Calculated properties

## Pd12CuB4 (Im-3, cubic)
r2SCAN meta-GGA results
E above hull: 68 meV/atom
atomization energy per atom: 4.77 eV/atom
density of states at the Fermi level: 0.42 per eV per atom
band-structure Sommerfeld coefficient γ_band: 17.0 mJ/(mol K²)
mass per unit volume: 9.91 g cm⁻³

## Ba2CaZn3Ge4 (P-4m2)
r2SCAN meta-GGA results
E above hull: 115 meV/atom
atomization energy per atom: 3.07 eV/atom
density of states at the Fermi level: 0.34 per eV per atom
band-structure Sommerfeld coefficient γ_band: 8.0 mJ/(mol K²)
mass per unit volume: 5.59 g cm⁻³

## BaScSe2 (R-3m)
r²SCAN+rVV10 results
E above hull: 83 meV/atom
atomization energy per atom: 5.01 eV/atom
density of states at the Fermi level: 0.50 per eV per atom
band-structure Sommerfeld coefficient γ_band: 4.68 mJ/(mol K²)
mass per unit volume: 5.35 g cm⁻³

## SrAu4In2Al (R-3m, rhombohedral)
r2SCAN meta-GGA results
E above hull: 97 meV/atom
atomization energy per atom: 3.44 eV/atom
density of states at the Fermi level: 0.30 per eV per atom
band-structure Sommerfeld coefficient γ_band: 5.60 mJ/(mol K²)
mass per unit volume: 10.66 g cm⁻³
DFT+SOC formation energy: -0.464 eV/atom

## ScCrO4 (I41/amd)
r2SCAN meta-GGA results
E above hull: 52 meV/atom
atomization energy per atom: 5.84 eV/atom
density of states at the Fermi level: 0.39 per eV per atom
band-structure Sommerfeld coefficient γ_band: 5.46 mJ/(mol K²)
mass per unit volume: 3.85 g cm⁻³

## CaNiIn4 (Cmcm)
r2SCAN meta-GGA results
E above hull: 14 meV/atom
atomization energy per atom: 3.10 eV/atom
density of states at the Fermi level: 0.33 per eV per atom
band-structure Sommerfeld coefficient γ_band: 4.74 mJ/(mol K²)
mass per unit volume: 6.90 g cm⁻³

## GdCuSi (P63/mmc, hexagonal)
r2SCAN meta-GGA results
E above hull: 0.0 meV/atom
atomization energy per atom: 4.88 eV/atom
density of states at the Fermi level: 0.46 per eV per atom
band-structure Sommerfeld coefficient γ_band: 3.24 mJ/(mol K²)
mass per unit volume: 7.20 g cm⁻³

## Sc3C2Sb (P63/mmc, hexagonal)
r2SCAN meta-GGA results
E above hull: 64 meV/atom
atomization energy per atom: 5.71 eV/atom
density of states at the Fermi level: 0.53 per eV per atom
band-structure Sommerfeld coefficient γ_band: 7.50 mJ/(mol K²)
mass per unit volume: 4.69 g cm⁻³
DFT+SOC formation energy: -0.734 eV/atom

## Fe2Zn5 (P4/mbm, tetragonal)
r2SCAN meta-GGA results
E above hull: 50 meV/atom
atomization energy per atom: 2.36 eV/atom
density of states at the Fermi level: 0.42 per eV per atom
band-structure Sommerfeld coefficient γ_band: 6.93 mJ/(mol K²)
mass per unit volume: 7.50 g cm⁻³

## MnUSe4 (P2/m, monoclinic)
r²SCAN+rVV10 results
E above hull: 92 meV/atom
atomization energy per atom: 4.40 eV/atom
density of states at the Fermi level: 0.29 per eV per atom
band-structure Sommerfeld coefficient γ_band: 4.14 mJ/(mol K²)
mass per unit volume: 6.51 g cm⁻³
DFT+SOC formation energy: -1.043 eV/atom

## YNiCu2 (R3m)
r2SCAN meta-GGA results
E above hull: 69 meV/atom
atomization energy per atom: 4.34 eV/atom
density of states at the Fermi level: 0.50 per eV per atom
band-structure Sommerfeld coefficient γ_band: 4.72 mJ/(mol K²)
mass per unit volume: 6.98 g cm⁻³

## CaAu3Sb2 (Immm)
r2SCAN meta-GGA results
E above hull: 75 meV/atom
atomization energy per atom: 3.31 eV/atom
density of states at the Fermi level: 0.28 per eV per atom
band-structure Sommerfeld coefficient γ_band: 3.90 mJ/(mol K²)
mass per unit volume: 10.52 g cm⁻³
DFT+SOC formation energy: -0.397 eV/atom

## Sc5Ni4Pt (P4/mmm, tetragonal)
r2SCAN meta-GGA results
E above hull: 15 meV/atom
atomization energy per atom: 5.08 eV/atom
density of states at the Fermi level: 0.63 per eV per atom
band-structure Sommerfeld coefficient γ_band: 14.9 mJ/(mol K²)
mass per unit volume: 6.78 g cm⁻³
DFT+SOC formation energy: -0.627 eV/atom

## Nb5ZnSb2 (I4/mcm, tetragonal)
r2SCAN meta-GGA results
E above hull: 48 meV/atom
atomization energy per atom: 5.13 eV/atom
density of states at the Fermi level: 0.62 per eV per atom
band-structure Sommerfeld coefficient γ_band: 11.68 mJ/(mol K²)
mass per unit volume: 8.83 g cm⁻³
DFT+SOC formation energy: -0.292 eV/atom

## SrScZn17 (R3m, rhombohedral)
r2SCAN meta-GGA results
E above hull: 50 meV/atom
atomization energy per atom: 1.81 eV/atom
density of states at the Fermi level: 0.25 per eV per atom
band-structure Sommerfeld coefficient γ_band: 11.0 mJ/(mol K²)
mass per unit volume: 6.95 g cm⁻³

## Mg2AgIn (P4/mmm, tetragonal)
r2SCAN meta-GGA results
E above hull: 34 meV/atom
atomization energy per atom: 2.31 eV/atom
density of states at the Fermi level: 0.31 per eV per atom
band-structure Sommerfeld coefficient γ_band: 2.92 mJ/(mol K²)
mass per unit volume: 5.57 g cm⁻³

## Mg4NbPt5 (P4/mmm, tetragonal)
r2SCAN meta-GGA results
E above hull: 13 meV/atom
atomization energy per atom: 5.03 eV/atom
density of states at the Fermi level: 0.34 per eV per atom
band-structure Sommerfeld coefficient γ_band: 7.9 mJ/(mol K²)
mass per unit volume: 12.4 g cm⁻³
DFT+SOC formation energy: -0.827 eV/atom

## Sc5Ru4Pt (P4/mmm, tetragonal)
r2SCAN meta-GGA results
E above hull: 17 meV/atom
atomization energy per atom: 5.86 eV/atom
density of states at the Fermi level: 0.50 per eV per atom
band-structure Sommerfeld coefficient γ_band: 11.8 mJ/(mol K²)
mass per unit volume: 8.29 g cm⁻³
DFT+SOC formation energy: -0.749 eV/atom

## Ca3Ni6Cu2Al (R-3m)
r2SCAN meta-GGA results
E above hull: 37 meV/atom
atomization energy per atom: 3.98 eV/atom
density of states at the Fermi level: 0.55 per eV per atom
band-structure Sommerfeld coefficient γ_band: 15.6 mJ/(mol K²)
mass per unit volume: 5.82 g cm⁻³

## Mg3Ag6Zn (P21/m)
r2SCAN meta-GGA results
E above hull: 15 meV/atom
atomization energy per atom: 2.52 eV/atom
density of states at the Fermi level: 0.27 per eV per atom
band-structure Sommerfeld coefficient γ_band: 6.5 mJ/(mol K²)
mass per unit volume: 7.53 g cm⁻³

## Sc4NiGa (P21/m, monoclinic)
r2SCAN meta-GGA results
E above hull: 77 meV/atom
atomization energy per atom: 4.32 eV/atom
density of states at the Fermi level: 0.77 per eV per atom
band-structure Sommerfeld coefficient γ_band: 10.86 mJ/(mol K²)
mass per unit volume: 4.35 g cm⁻³

## Mg4PdAg2 (R-3m, rhombohedral)
r2SCAN meta-GGA results
E above hull: 51 meV/atom
atomization energy per atom: 2.68 eV/atom
density of states at the Fermi level: 0.36 per eV per atom
band-structure Sommerfeld coefficient γ_band: 5.95 mJ/(mol K²)
mass per unit volume: 5.20 g cm⁻³

## ScV2O4 (I41/amd, tetragonal)
r²SCAN+U results
E above hull: 27 meV/atom
density of states at the Fermi level: 0.14 per eV per atom
band-structure Sommerfeld coefficient γ_band: 2.38 mJ/(mol K²)
mass per unit volume: 4.41 g cm⁻³

## Co3Ni4Pt2 (C2/m, monoclinic)
r2SCAN meta-GGA results
E above hull: 34 meV/atom
atomization energy per atom: 4.97 eV/atom
density of states at the Fermi level: 0.86 per eV per atom
band-structure Sommerfeld coefficient γ_band: 18.36 mJ/(mol K²)
mass per unit volume: 12.51 g cm⁻³
DFT+SOC formation energy: -0.062 eV/atom

## TiV3C (Pnma, orthorhombic)
r2SCAN meta-GGA results
E above hull: 83 meV/atom
atomization energy per atom: 5.60 eV/atom
density of states at the Fermi level: 0.68 per eV per atom
band-structure Sommerfeld coefficient γ_band: 7.95 mJ/(mol K²)
mass per unit volume: 5.88 g cm⁻³

## Ca4Zn3Ga5 (Pm)
r2SCAN meta-GGA results
E above hull: 2 meV/atom
atomization energy per atom: 2.76 eV/atom
density of states at the Fermi level: 0.34 per eV per atom
band-structure Sommerfeld coefficient γ_band: 9.5 mJ/(mol K²)
mass per unit volume: 4.71 g cm⁻³

## MgBi2 (P4/nmm, tetragonal)
r²SCAN+rVV10 results
E above hull: 144 meV/atom
atomization energy per atom: 2.33 eV/atom
density of states at the Fermi level: 0.28 per eV per atom
band-structure Sommerfeld coefficient γ_band: 1.95 mJ/(mol K²)
mass per unit volume: 8.00 g cm⁻³
DFT+SOC formation energy: -0.013 eV/atom

## HgIn2Bi (Fm-3m, cubic)
r²SCAN+rVV10 results
E above hull: 33 meV/atom
atomization energy per atom: 2.15 eV/atom
density of states at the Fermi level: 0.30 per eV per atom
band-structure Sommerfeld coefficient γ_band: 2.84 mJ/(mol K²)
mass per unit volume: 9.60 g cm⁻³
DFT+SOC formation energy: 0.005 eV/atom

## Ca5ScIn6 (Immm, orthorhombic)
r2SCAN meta-GGA results
E above hull: 22 meV/atom
atomization energy per atom: 2.96 eV/atom
density of states at the Fermi level: 0.45 per eV per atom
band-structure Sommerfeld coefficient γ_band: 12.6 mJ/(mol K²)
mass per unit volume: 4.76 g cm⁻³

## SrCaZn2Ga2 (P-3m1)
r2SCAN meta-GGA results
E above hull: 0.0 meV/atom
atomization energy per atom: 2.54 eV/atom
density of states at the Fermi level: 0.29 per eV per atom
band-structure Sommerfeld coefficient γ_band: 4.14 mJ/(mol K²)
mass per unit volume: 4.87 g cm⁻³

## TiMoSi (Pnma)
r2SCAN meta-GGA results
E above hull: 0.0 meV/atom
atomization energy per atom: 5.65 eV/atom
density of states at the Fermi level: 0.46 per eV per atom
band-structure Sommerfeld coefficient γ_band: 3.27 mJ/(mol K²)
mass per unit volume: 6.29 g cm⁻³

## Lu2CoGa8 (P4/mmm, tetragonal)
r2SCAN meta-GGA results
E above hull: 0.0 meV/atom
atomization energy per atom: 3.74 eV/atom
density of states at the Fermi level: 0.35 per eV per atom
band-structure Sommerfeld coefficient γ_band: 9.0 mJ/(mol K²)
mass per unit volume: 8.61 g cm⁻³
experiment: Sommerfeld coefficient 4 mJ/(mol K²) (from 1.8 to 10 K, from the heat capacity, on single crystals)